VPt2S3Se3 (space group P3m1) by PBEsol+DMFT → Sommerfeld coefficient 34.623 mJ/(mol K²)
Ti3VIn2C2 (space group P3m1) by DFT (r2SCAN) → E above hull 2 meV/atom, cohesive energy per atom 5.55 eV/atom, electronic density of states at the Fermi level N(E_F) 0.31 per eV per atom, γ_bare 5.84 mJ/(mol K²), D_calc 6.38 g/cm^3
Lu2CaO4 (space group Fd-3m) by DFT (r2SCAN) → 50 K vibrational entropy 11.9 J/(mol K), 100 K vibrational entropy 40.6 J/(mol K), 200 K vibrational entropy 102.2 J/(mol K), 298 K vibrational entropy 154.7 J/(mol K), 600 K vibrational entropy 263.9 J/(mol K), 1000 K vibrational entropy 350.0 J/(mol K)
B1 PbTe by r2SCAN+rVV10 → 50 K vibrational entropy 28.2 J/(mol K), 100 K vibrational entropy 57.0 J/(mol K), 200 K vibrational entropy 89.8 J/(mol K), 298 K vibrational entropy 109.4 J/(mol K), 600 K vibrational entropy 144.2 J/(mol K), 1000 K vibrational entropy 169.6 J/(mol K); vs measured: standard entropy 110 J/(mol K) (298.15 K, evaluated compilation)
La4As3P (space group Cmmm) by r2SCAN+rVV10 → E above hull 3 meV/atom, cohesive energy per atom 5.53 eV/atom, electronic density of states at the Fermi level N(E_F) 0.02 per eV per atom, γ_bare 0.40 mJ/(mol K²), D_calc 5.81 g/cm^3
CoTi3S6 (space group R-3) by PBEsol+DMFT → Sommerfeld coefficient 32.10 mJ/(mol K²); vs measured: Co0.3333TiS2 (alloy): Sommerfeld coefficient 30 mJ/(mol K²)
VW2Mo5 (space group I4/mmm) by DFT (r2SCAN) → E above hull 7 meV/atom, cohesive energy per atom 6.15 eV/atom, electronic density of states at the Fermi level N(E_F) 0.47 per eV per atom, γ_bare 8.96 mJ/(mol K²), D_calc 12.09 g/cm^3, E_form (SOC) -0.052 eV/atom
ordered Zr3In0.75Al0.25 (space group P4/mmm) by DFT (r2SCAN) → E above hull 1 meV/atom, cohesive energy per atom 5.24 eV/atom, electronic density of states at the Fermi level N(E_F) 0.70 per eV per atom, γ_bare 6.56 mJ/(mol K²), D_calc 6.94 g/cm^3